Q: What does r2SCAN with HSE06 band edges give for Sb on Sn's site in Sn2O(CN2) [Pccn] (remark: further charges may be stable)?
A: The zero-phonon transition energy for hole capture by the q = -3 defect is 1.38 eV, the Franck–Condon shift for hole capture at charge -3 is 0.50 eV, the mean phonon energy Eph for capture of a hole by the -3 charge state is 49 meV, the classical energy barrier for hole capture by multiphonon emission at charge -3 is 0.39 eV, the luminescence peak if a centre of charge -3 captures a hole radiatively is 0.88 eV and the spectral width of the emission at T = 300 K (h⁺ capture, initial q = -3) is 0.43 eV.

Task: estimate the HSE result for N on O's site in Na5Pr4Si4O16F [I-4] (site 8g at 0.05 0.18 0.22) (remark: 4f levels left out).
Answer: transition level ε(+/0) measured from the VBM 1.39 eV, transition level ε(+/0) measured down from the CBM 4.85 eV, transition level ε(0/-) measured from the VBM 2.54 eV and transition level ε(0/-) measured down from the CBM 3.70 eV

Q: What does r²SCAN give for low quartz (SiO₂)?
A: The average volume per atom is 12.6 Å^3/atom.
When it is measured, the volume is 12.54 Å³/atom (diffraction).

Task: estimate the r²SCAN result for ZrHf₃O [Cm].
Answer: elastic shear modulus 63 GPa and modulus of elasticity in tension 164 GPa

Task: estimate the HSE result for SrCaMgSbAs [Cmc21].
Answer: theoretical band gap 1.61 eV

Task: estimate the r²SCAN result for CdOHF [P2₁2₁2₁].
Answer: Eg (r2SCAN, no SOC) 2.60 eV

Task: estimate the r²SCAN result for Sn₈PtLa₄ [Pmm2].
Answer: partial DOS of La 5d states at EF per eV and La atom 0.42, partial DOS of La 4f states at EF per eV and La atom 0.064, partial DOS of Pt 5d states at EF per eV and Pt atom 0.18, partial DOS of Sn 5s states at EF per eV and Sn atom 0.024 and partial DOS of Sn 5p states at EF per eV and Sn atom 0.28

Task: estimate the MACE-MPA-0 (machine-learned potential) result for CdRbSbCl₆ [P312] (remark: without LO-TO splitting).
Answer: top zone-centre optical mode 242 1/cm

Task: estimate the r2SCAN+rVV10 result for a (011)-oriented C₃H₉AsN₆O₄ surface [P1̄] (H termination above H₂O₂, from the bulk band edges).
Answer: surface EA 1.75 eV

Task: estimate the r²SCAN result for TiTaN3 [C2/m].
Answer: net magnetic moment μ 0.00 Bohr magnetons per atom

Task: estimate the r²SCAN result for AgAsSeO₆ [P312] (300 K).
Answer: single-grain lattice thermal conductivity κl (a axis, 100 nm grain) 7.2 W/m-K, lattice thermal conductivity along the b axis within a single 100 nm grain 7.2 W/m-K and intragrain lattice thermal conductivity along c for a grain size of 100 nm 1.0 W/m-K

Q: What does r²SCAN give for Sn₃InIr₂Sr₂ [Cm]?
A: The C46 is -0.3 GPa.

Q: What does rMS-RPBEl give for C₇H₈S [P2₁] (at a pressure of 2 GPa)?
A: The hole effective mass mh* harmonically averaged over directions is 8.932 m_e.

Task: estimate the r2SCAN+rVV10 result for ZnBeSe2 [I-42d].
Answer: average volume per atom 19.6 Å^3/atom

Task: estimate the r²SCAN result for Ag₄SrAs₂ [R3̄m].
Answer: average volume per atom 21.0 Å^3/atom

Task: estimate the r²SCAN result for Rh₂CaBaN₂ [P4̄m2].
Answer: ε2^inter(0.5 eV) 26, ε2^inter(0.75 eV) 27, ε2^inter(1 eV) 12, ε2^inter(1.25 eV) 8.9, ε2^inter(1.5 eV) 6.7 and ε2^inter(2 eV) 4.1

Task: estimate the rev-vdW-DF2 result for mitrofanovite Pt3Te4 [R-3m].
Answer: ρ_calc 10.88 g cm⁻³, energy above the convex hull of competing phases -6 meV atom⁻¹ and density of states at the Fermi energy 0.31 per eV per atom

Task: estimate the DD-RSH-CAM result for a lead-for-bismuth substitution (PbBi) in Bi₂Se₂S [Pnma] (Wyckoff position 4c at (0.01, 0.25, 0.17)).
Answer: transition level ε(+/-) measured from the VBM 0.42 eV and transition level ε(+/-) measured down from the CBM 1.05 eV

Task: estimate the r²SCAN result for AgLaSi₂ [P2₁/m].
Answer: main component Vzz of the EFG tensor at La 3.79 ×10²¹ V/m², La-site field-gradient asymmetry parameter 0.70, magnitude of CQ(La) 18.9 MHz, highest La NQR frequency 3.83 MHz, main component Vzz of the EFG tensor at Ag 5.90 ×10²¹ V/m² and Ag-site field-gradient asymmetry parameter 0.68

Task: estimate the r2SCAN with spin–orbit coupling result for free carriers (electrons) in NbO₂ [I4₁/a] (remark: The undoped crystal's own electrons and holes change the coefficient by 10 μV/K or more up to 10¹⁹ per cm³ at 600 K and up to 10²⁰ at 900 K, and the second set's often at heavier doping and lower temperature too. Those values hang on the gap, and on giving electrons and holes the same relaxation time. r2SCAN usually makes a gap too narrow. HSE06 gives these bands a gap of 1.27 eV).
Answer: thermopower S with 1e+18 carriers/cm³ at 900 K -284 uV/K, thermopower S with 1e+19 carriers/cm³ at 900 K -302 uV/K, thermopower S with 1e+20 carriers/cm³ at 900 K -308 uV/K and thermopower S with 1e+21 carriers/cm³ at 900 K -153 uV/K

Task: estimate the r2SCAN+rVV10 result for AcLa₂Cs₃S₆ [C2/m].
Answer: theoretical lowest direct energy gap with spin–orbit effects 2.84 eV

Q: What does r2SCAN+U give for FeRhTeO6 [P42nm]?
A: The main component Vzz of the EFG tensor at Fe is 1.64 ×10²¹ V/m², the Fe-site field-gradient asymmetry parameter is 0.60, the main component Vzz of the EFG tensor at Rh is 4.11 ×10²¹ V/m², the Rh-site field-gradient asymmetry parameter is 0.61, the main component Vzz of the EFG tensor at Te is -3.11 ×10²¹ V/m² and the Te-site field-gradient asymmetry parameter is 0.23.

Q: What does r2SCAN+rVV10 give for Sn₄La₁₀O₃ [I4/mmm]?
A: The crystal elongation from the Wulff construction is 1, the particle flatness (Wulff model) is 1.251, the area fraction of the dominant facet family in the Wulff shape is 30 %, the average surface energy of the equilibrium crystal shape is 0.94 J m-2, the formation energy E_f of 5 nm NPs is -1.422 eV per atom and the ECS sphericity is 0.93.

Q: What does r2SCAN+U+rVV10 give for Co₃NiO₈ [R3̄m]?
A: The B0 is 82 GPa.

Q: What does rMS-RPBEl give for Ir₂VTa [I4̄m2]?
A: The heat of formation is -0.51 eV per atom.

Q: What does r2SCAN+rVV10 give for C₁₄H₁₆N₂O₂S₄ [P2₁/c]?
A: The magnitude of CQ(N) is 2.51 MHz and the highest N NQR frequency is 2.11 MHz.

Task: estimate the r²SCAN result for Zn₈MgLa₃ [R3m].
Answer: B0 61 GPa

Task: estimate the r2SCAN with HSE06 band edges result for a native erbium interstitial (Erᵢ) in ErNaO₂ [C2/c] (at the allowed chemical potentials that minimize its formation energy) (remark: further charges may be stable).
Answer: defect formation energy with EF halfway between the VBM and CBM 0.33 eV

Q: What does r²SCAN give for IrNiSc [Imma]?
A: The magnitude of CQ(Ni) is 10.1 MHz and the highest Ni NQR frequency is 5.06 MHz.

Q: What does r²SCAN give for NbZrB₄ [P6/mmm]?
A: The net magnetic moment μ is 0.00 Bohr magnetons per atom.

Q: What does r²SCAN give for a random alloy of In0.208Ga1.792O3 [R-3c]?
A: The alloy formation energy relative to the end members is 19.7 meV atom⁻¹, the interaction parameter of mixing Ω_mix is 0.529 eV per shared site, the ρ_calc is 6.57 g cm⁻³ and the relative volume deviation from Vegard's law is 0.2 %.

Q: What does r²SCAN give for InZnAgF₆ [P3̄1c] (300 K)?
A: The lattice thermal conductivity (κl) along [100] is 1.5 W/m-K, the lattice thermal conductivity along [010] is 1.5 W/m-K and the c-axis lattice thermal conductivity is 0.89 W/m-K.